[r2SCAN+U] Cu2Fe3V(PO4)6 [P1, #1]: convex hull distance ΔE_hull = 49 meV per atom, theoretical density = 3.54 g/cm3
[hybrid DFT (HSE06)] Ba3Mg2Cu2Sb4 [P-3m1]: computed band gap Eg = 0.72 eV
[DFT (r2SCAN)] Na4Bi2O5 [P-1, #2]: theoretical density = 5.70 g/cm3, formation energy with respect to competing phases = 12 meV per atom, atomisation energy per atom = 3.62 eV/atom
[B3LYP] α-As2Te3 [C2/m] (remark: it relaxed far from the starting structure): average volume per atom = 62.8 Å^3/atom; vs experiment: volume 28.35 Å³/atom (300 K, diffraction)
[r2SCAN+rVV10] Ni2Ge(100) [Pnma] on top of Al2O3(11-23) [R-3c]: shortest interfacial contact distance = 2.04 angstrom, interface dipole potential step ΔV = 0.829 eV
[DFT (r2SCAN)] Ti3Nb3Si4 [Amm2, #38]: average Ti Bader charge = 1.18 e, average Nb Bader charge = 0.64 e, average Si Bader charge = -1.37 e
[r2SCAN+rVV10] BaAu2Te2 [I41/amd, #141]: average Ba Bader charge = 1.44 e, average Au Bader charge = -0.25 e, average Te Bader charge = -0.48 e
[DFT (r2SCAN)] Nb4AlSb2 [I4/mcm, #140]: G-modulus = 79.1 GPa, E-modulus = 196 GPa, lateral contraction ratio ν = 0.24, theoretical density = 7.75 g/cm3, B = 125 GPa, universal elastic anisotropy index = 0.13
[r2SCAN+rVV10] LaMg3(111) [Fm-3m] on top of La2O2Se(0001) [P-3m1] (remark: this method failed a lab check: work of separation): interface separation energy = 1.06 J/m^2
[r2SCAN+rVV10] AsTeS2 [P1, #1]: upper bound on the polar well depth = 17.5 meV per atom, energy of the nonpolar reference structure relative to the polar phase = 17.5 meV per atom
[DFT (r2SCAN)] Y3Cu2Sn4 [C2/m, #12]: G-modulus = 38.6 GPa, E-modulus = 99.4 GPa, lateral contraction ratio ν = 0.29, theoretical density = 6.92 g/cm3, B = 77.0 GPa, universal elastic anisotropy index = 1.4
[DFT (r2SCAN)] Ag2AlF5 [Cmcm]: electron effective mass = 0.66 mₑ
[hybrid DFT (HSE06)] KNa2ZrF8 [P2/m]: computed smallest direct band-gap energy Eg,dir = 4.24 eV
[r2SCANh] Ca7Ta16TeO48 [Cm, #8]: formation energy = -3.12 eV/atom
[DFT (r2SCAN)] PdPtZn3Sn2 [P63/mmc]: small-sphere absorption in water over the 400–700 nm range = 17 μm²/μm³, small-sphere absorption in water over the 700–1350 nm range = 4.9 μm²/μm³
[DFT (r2SCAN)] La3ZnAlS7 [P63, #173] (remark: signs depend on the cell's orientation): frequency-doubling coefficient d31 = -2.81 pm/V, frequency-doubling coefficient d33 = 1.19 pm/V
[r2SCAN+rVV10] amorphous Si57Ca43 oxynitride with 28% N (remark: a learned potential made the glass): density (d) = 2.866 g/cm3, E-modulus = 92.698 GPa, average cation coordination number = 4.876, mean bond length = 2.071 angstrom, energy of formation from the elements = -2.631 eV/atom
[r2SCAN+D3(BJ)] BiSb3SeTe5 [Cm], sheet, 1 layer: energy of cleavage = 0.32 J/m^2
[r2SCAN+U] Cs2SrPuO4 [P2/m, #10]: net spin moment = 0.00 μB/atom
[DFT (r2SCAN)] Zn5Ga3 [Cmmm, #65]: interband ε2 at 3 eV = 7.7, interband ε2 at 5 eV = 1.3
[DFT (r2SCAN)] Rb2KMg2F7 [I4/mmm]: hole effective mass mh* in the (001) plane = 8.1 mₑ
[vdW-DF3-opt1] L12 NbRu3 [Pm-3m], -2.4% uniaxial strain along [110]: density of states within about 0.2 eV of the Fermi energy = 1.136 states/eV per atom, mean magnitude of the group velocity on the Fermi surface = 4.694 10⁵ m/s
[r2SCAN+U+rVV10] Fr2MnCl5 [I4mm, #107]: electron effective mass = 3.90 mₑ
[HSE06+D3] corundum-type Rh2O3: formation energy = -0.84 eV/atom; vs experiment: Rh2O3 (phase not stated): formation enthalpy -91.5 kcal/mol (298 K)
[DFT (r2SCAN)] Ba2GaSe3 [C2/c, #15]: average volume per atom = 32.6 Å^3/atom
[r2SCAN+rVV10] Ba3Si2As4 [C2/c, #15]: rms atomic displacement of barium per Cartesian direction at 298 K = 0.115 angstrom, rms atomic displacement of silicon per Cartesian direction at 298 K = 0.095 angstrom, rms atomic displacement of arsenic per Cartesian direction at 298 K = 0.102 angstrom
[DFT (r2SCAN)] SmRuGe [Pnma, #62]: lowest energy change on exchanging the positions of two dissimilar atoms = 2.28 eV
[DFT (r2SCAN)] O3-KCrS2: max. phonon frequency = 352 cm^-1, zone-center wavenumber νLO of the highest longitudinal mode = 350 cm^-1, average phonon wavenumber = 214 cm^-1, Debye temperature from the mean lattice vibrational frequency = 411 K, maximum phonon gap = 0 cm^-1, ZPVE = 39.8 meV per atom
[r2SCAN+rVV10] C4H4BaO6 [P212121, #19]: Bader volume averaged over Ba sites = 23.5 Å3, Bader volume averaged over H sites = 3.5 Å3, Bader volume averaged over C sites = 5.3 Å3, Bader volume averaged over O sites = 15.3 Å3
[DFT (r2SCAN)] Sr3Mg2In9 [Immm, #71]: intraband plasma frequency = 4.00 eV, √⟨v_F²⟩ = 6.68 ×10⁵ m/s, interconnect figure of merit ρλ = 21.8 ×10⁻¹⁶ Ω m², ħω_p,min = 3.71 eV, plasma frequency along the direction where it is highest = 4.53 eV, figure of merit ρλ along the optimal transport axis = 18.8 ×10⁻¹⁶ Ω m²
[phonons alone in r2SCAN, at 300 K] Ca8Pd7Ag [Pm-3m], spin-orbit: if heavy: ρph(300 K) from r2SCAN with any SOC correction = 10.89 μΩ-cm, electron λ_mfp (300 K, r2SCAN, any SOC correction applied) = 20.0 nm
[r2SCAN+U shifted to the HSE06 gap] CeMn3Cr4O12 [Im-3, #204]: long-wavelength refractive index = 2.29, electronic part of the relative permittivity (εel) = 5.26, 589 nm refractive index = 2.39, direct absorption onset at α = 1 μm⁻¹ = 3.21 eV, computed absorption onset energy minus bandgap = 0.92 eV, direct absorption onset at α = 10 μm⁻¹ = 3.67 eV